First-principles data

| Crystal | Symmetry | Case | Functional | Remark | Result | experimental value |
|---|---|---|---|---|---|---|
| TlZnGaCl4 | P21/m | - | r2SCAN+rVV10 | - | electrons per atom (filled shells, Tl 6s) 2.0; band centre from the valence band top (filled shells, Tl 6s) -3.46 eV; electrons per atom (filled shells, Tl 6p) 0.7; electrons per atom (filled shells, Zn 3d) 10; band centre from the valence band top (filled shells, Zn 3d) -5.92 eV; electrons per atom (filled shells, Ga 4s) 1.9 | - |
| CuInHfSe4 | Imma | - | r²SCAN | - | mean Bader basin volume (Cu) 16.0 Å³; mean Bader basin volume (In) 16.6 Å³; mean Bader basin volume (Hf) 13.4 Å³; mean Bader basin volume (Se) 30.1 Å³ | - |
| Pt₅V | Cmmm | on the lattice of TiPt5 | AM05 | - | density of states within about 0.2 eV of the Fermi level 1.175 states/eV per atom; spin polarisation near the Fermi level 22.61 %; largest spin moment on one atom 0.696 μB | - |
| BaSrYNbO6 | I-4 | - | HSE06+BSE | - | binding energy of the lowest direct exciton 0.919 eV; energy of the lowest bright exciton 4.244 eV; refractive index at 589 nm with excitons 2.155 | - |
| (001) CrB-type zirconium monosilicide surface | - | top layer ZrSi, then ZrSi | r²SCAN | - | work function 3.5 eV | - |
| IrSn2 on InGaAs2(110) | - | - | r2SCAN with HSE06 band edges | this method failed its lab check | electron barrier 0.16 eV; hole barrier 0.35 eV | - |
| SnZn₅Ti₂ | Pbam | - | r²SCAN | - | shear modulus 66.8 GPa; Young's modulus 167 GPa; Poisson ratio 0.25; density 7.22 g/cm³; hydrostatic bulk modulus 110 GPa; universal anisotropy index 0.13 | - |
| AlBO3 | P6322 | (10-12) surface | r²SCAN | - | surface ionization energy 7.4 eV | - |
| AgAlY₂ | Fm3̄m | - | optPBE-vdW | - | calculated band gap 0.0 eV | - |
| Hg₃SbAs₂P₃ | P31m | - | HSE06+D3(BJ) | doubtful: it includes the strain energy of another functional's geometry | energy of mixing from HgAsP and HgSbP in the P3m1 structure 2.855 meV/atom | - |
| PdCaTe | I4₁md | - | N12 | - | volume 24 Å³ per atom | - |
| Ca4Au | Pm-3m | - | r²SCAN | - | reflectance (450 nm) 55 %; reflectance (550 nm) 70 %; reflectance (633 nm) 70 %; reflectance (650 nm) 70 % | - |
| NaTl-type GaLi | - | positive charge carriers (holes) | HSE06 + spin-orbit coupling | - | Seebeck coefficient at 300 K (doping 1e+18 per cm³) -2 μV/K; Seebeck coefficient at 300 K (doping 1e+19 per cm³) -1 μV/K; Seebeck coefficient at 300 K (doping 1e+20 per cm³) 9 μV/K; Seebeck coefficient at 300 K (doping 1e+21 per cm³) 12 μV/K | - |
| AgTi₂ | I4/mmm | at 300 K | r²SCAN | metallic, and in good metals electrons carry most of the heat; the lattice part leaves out scattering by electrons, so may be too high | electronic thermal conductivity by Wiedemann Franz at 300 K 33 W/(m K); lattice thermal conductivity (a) 12 W/(m K); lattice thermal conductivity (b) 12 W/(m K); lattice thermal conductivity (c) 5.7 W/(m K) | - |
| barium monogermanide (BaGe) | Cmcm | - | r²SCAN | - | mean Bader charge (Ba) 1.14 e; mean Bader charge (Ge) -1.14 e | - |
| silver metaborate (AgBO₂) | Cc | V(O) center, site 4a at 0.26 0.14 0.73, in equilibrium with the phases into which the crystal would decompose | r2SCAN with HSE06 band edges | further charges may be stable | formation energy with Fermi level in mid gap 3.45 eV | - |
| elemental silicon (Si) | - | Fᵢ–B(Si) center | r²SCAN | - | binding energy (positive if they attract) (B_Si(-1) + F_i(+1) → B_Si–F_i(0)) 0.63 eV | - |
| chalcostibite copper antimony disulphide | - | - | HSEsol | without LO-TO splitting | highest zone-center phonon frequency 359 cm⁻¹ | CuSbS2 (orthorhombic chalcostibite, Pnma): highest zone-centre phonon 332 cm⁻¹ (film, Raman spectroscopy) |
| HfCO₄ | P1̄ | - | r2SCAN+rVV10 | - | density 5.76 g/cm³; energy above competing phases 55 meV/atom; cohesive energy 6.87 eV/atom | - |
| NiCu₂F₆ | C2/m | - | r2SCAN+U | - | volume 11 Å³ per atom | - |
| ordered CdSiAs₀.₅P₁.₅ | C2 | V(As) center | r2SCAN with HSE06 band edges | - | unpaired electrons (charge +3) 0.00; unpaired electrons (charge +2) 1; unpaired electrons (charge +1) 0.00; unpaired electrons (charge 0) 1; unpaired electrons (charge -1) 0.00 | - |
| Nb₇B₆C₃ | Cmmm | - | r²SCAN | - | volume 11 Å³ per atom | volume 10.53 Å³/atom (diffraction) |
| IrK₂Cs₂O₄ | C2/m | - | r²SCAN | - | field gradient Vzz (Cs) 15.6 ×10²¹ V/m²; field gradient's asymmetry (Cs) 0.65; quadrupole coupling size (Cs) 1.29 MHz; highest NQR line (Cs) 0.265 MHz; field gradient Vzz (K) 4.03 ×10²¹ V/m²; field gradient's asymmetry (K) 0.57 | - |
| Cu₂Ge | Fm3̄m | - | r2SCAN+D3(BJ) | - | formation energy 0.2 eV per atom | - |
| Pt₂ErSi | Pnma | - | r²SCAN | - | elastic constant (C44) 52.2 GPa; elastic constant (C55) 77.8 GPa | - |
| Sc2InHf2N5 | C2/m | neutral N vacancy (next to 3 Hf and 3 Sc), 30-atom cell | GGA-PBEsol | - | mean outward shift of the defect site's first shell of neighbours 0.073 Å; largest shift of a host atom 0.090 Å | - |
| KRbSiTe₂S | C2/m | - | r2SCAN+rVV10 shifted to the HSE06 gap | - | refractive index at long wavelengths 2.10; electronic permittivity 4.43; refractive index at 589 nm 2.22; birefringence at long wavelengths 0.260; birefringence at 589 nm 0.347; onset of direct absorption at 1 per μm 3.05 eV | - |
| ordered YbNi₂As₁.₅P₀.₅ | Amm2 | - | GGA-PBEsol | doubtful: it relaxed to a cell whose proportions differ from the given one's by over 8% | bulk modulus 120 GPa | - |
| WHg₃N₄ | I4̄2m | - | HSE06 | - | calculated band gap 0.7 eV | - |
| CaRh4In | F-43m | - | r²SCAN | - | interband ε2 (0.5 eV) 111; interband ε2 (0.75 eV) 84; interband ε2 (1 eV) 54; interband ε2 (1.25 eV) 40; interband ε2 (1.5 eV) 35; interband ε2 (2 eV) 24 | - |
| Al₂CuRh | Fm3̄m | - | SCAN | - | density of states within about 0.2 eV of the Fermi level 0.331 states/eV per atom; mean Fermi velocity 8.897 10⁵ m/s | - |
| Fe₃ScGe₂ | P6₃/mmc | - | r²SCAN | - | magnetisation 0.87 T; spin polarisation at Fermi level -27 % | - |